Simulation summary

According to PBEsol, rhombohedral AgIn$_{2}$Sc$_{3}$Se$_{8}$ (R3m) (remark: doubtful: the gap is so narrow that the bands may be crossed or inverted) has a calculated smallest direct gap of 0.039 eV.
According to r2SCAN, monoclinic Y$_{6}$C$_{3}$Se$_{2}$S (C2/m) (+0.5% biaxial strain in the (001) plane) has a calculated smallest direct gap of 0.481 eV.
At the HSE12s level, the (11-20) surface of Cd5SSe3Te (R3m) (8.6 Å film) shows a calculated smallest direct gap of 2.189 eV.
According to optB88-vdW, CaCdAsH (P63mc) (+0.5% uniaxial strain along [11-20]) has a calculated smallest direct gap of 1.281 eV.
According to HSE06, tetragonal ZnYSbO (P4/nmm) has a calculated smallest direct gap of 1.217 eV and a hole mass (harmonic mean over directions) of 0.290 m_e.
At the PBEsol level, AuAs3O8 (C2/m) shows a calculated smallest direct gap of 0.753 eV.
According to r2SCAN+D3(BJ), orthorhombic C$_{3}$S$_{2}$ (tricarbon disulfide) (Cmce) has a calculated smallest direct gap of 2.090 eV.
According to HSE06, orthorhombic ordered Ba$_{0.5}$Ca$_{0.5}$Mg$_{2}$As$_{2}$ (Cmmm) has a calculated smallest direct gap of 1.332 eV and a median energy of the optical transitions of 4.089 eV.
According to HSE06+D3, SbNO2F6 (Cmmm) has a calculated smallest direct gap of 5.925 eV and a median energy of the optical transitions of 13.91 eV.
At the HSE06 level, monoclinic ordered GeSb$_{2}$Se$_{0.5}$Te$_{3.5}$ (Pm) shows a calculated smallest direct gap of 0.388 eV.
At the HSEsol level, orthorhombic CsCNSe(100) surface (Pnma) (4.0 Å film) shows a calculated smallest direct gap of 4.820 eV.
At the LDA+SOC level, trigonal Zn$_{3}$CdMg$_{2}$Se$_{6}$ (P3m1) shows a calculated smallest direct gap of 0.897 eV.
According to HISS+SOC, cubic RhRb$_{3}$H$_{6}$ (Fm$\bar{3}$m) (-2.4% uniaxial strain along [110], other dimensions held) has a calculated smallest direct gap of 5.181 eV.
According to HSE06, monoclinic AlCdCuS$_{3}$ (Cm) (-2% biaxial strain in the (001) plane) has a calculated smallest direct gap of 1.976 eV, an energy relative to the unstrained cell of 5.117 meV/atom and a mean in-plane stress, positive in tension of -1.995 GPa.
According to HISS, trigonal Bi$_{2}$UO$_{6}$ (P$\bar{3}$m1) has a calculated smallest direct gap of 3.926 eV.
According to PBEsol, orthorhombic Al$_{4}$CO$_{4}$ (aluminium tetraoxycarbide) (Cmc2$_{1}$) (+1% biaxial strain in the (001) plane) has a calculated smallest direct gap of 3.798 eV.
When unstrained KTaO3 (Pm-3m) is measured, the smallest direct gap is 4.35 eV (single crystal, spectroscopic ellipsometry). According to DD-PBE0, perovskite potassium tantalum oxide (-1% biaxial strain in the (110) plane) has a calculated smallest direct gap of 4.269 eV.
At the r2SCAN level, rhombohedral TaLaBa$_{2}$O$_{6}$ (R$\bar{3}$) (+0.8% uniaxial strain along [1-100]) (remark: doubtful: the cells may differ in a second way, such as a distortion that only some of them made, so their differences needn't come from the stated change) shows a calculated smallest direct gap of 4.233 eV.
According to DD-r2SCANH, rhombohedral GeBiTe$_{3}$ (R$\bar{3}$) (+1.5% uniaxial strain along [1-100]) has a calculated smallest direct gap of 0.832 eV.
At the r2SCAN+D3(BJ) level, a sheet of Hf4ZrSe10 (C2/m) (1 layer) shows a calculated smallest direct gap of 1.604 eV.
At the HSE06 level, B3N2As (R32) (-0.75% biaxial strain in the (0001) plane) shows a calculated smallest direct gap of 2.448 eV.
According to DD-r2SCANH, triclinic C$_{3}$H$_{20}$Cl$_{2}$N$_{2}$O$_{5}$Pt (P$\bar{1}$) (at 2 GPa) has a calculated smallest direct gap of 5.578 eV.
According to TASK, rhombohedral Sn$_{3}$MgS$_{2}$Se$_{2}$ (R3m) has a calculated smallest direct gap of 0.750 eV.
According to PBEsol, tetragonal ordered Hf$_{0.5}$Zr$_{0.25}$Ti$_{0.25}$O$_{2}$ (P$\bar{4}$2m) (+0.5% biaxial strain in the (001) plane) has a calculated smallest direct gap of 3.401 eV.
According to HSE06, trigonal ordered Mg$_{0.25}$Cd$_{0.75}$S$_{0.75}$Se$_{0.25}$(11$\bar{2}$0) surface (P3m1) (8.3 Å film) has a calculated smallest direct gap of 2.899 eV.
According to rev-vdW-DF2, orthorhombic MoSe$_{3}$ (molybdenum triselenide) (Pnma) has a calculated smallest direct gap of 0.209 eV.
According to HSEsol, hexagonal AgKTe (P6$_{3}$/mmc) has a calculated smallest direct gap of 1.310 eV.
According to AK13, rhombohedral ordered Mg$_{0.6}$Zn$_{0.4}$S$_{0.6}$Se$_{0.4}$ (R3m) (at 3 GPa) has a calculated smallest direct gap of 3.729 eV.
According to PBEsol, orthorhombic B$_{5}$N$_{2}$P$_{2}$As (Imm2) has a calculated smallest direct gap of 0.641 eV.
At the ωB97X level, monoclinic Bi$_{3}$Sr$_{6}$IBr$_{2}$ (C2/m) shows a calculated smallest direct gap of 4.782 eV.
According to HSE06, trigonal ordered Ga$_{0.75}$Al$_{0.25}$P$_{0.25}$As$_{0.75}$ (P3m1) (+2% biaxial strain in the (0001) plane, other dimensions held) has a calculated smallest direct gap of 1.359 eV, an energy relative to the unstrained cell of 10.29 meV/atom and a mean in-plane stress, positive in tension of 3.534 GPa.
At the GLLB-SC level, trigonal Cd$_{6}$SSe$_{2}$Te$_{3}$ (P3m1) shows a calculated smallest direct gap of 0.670 eV.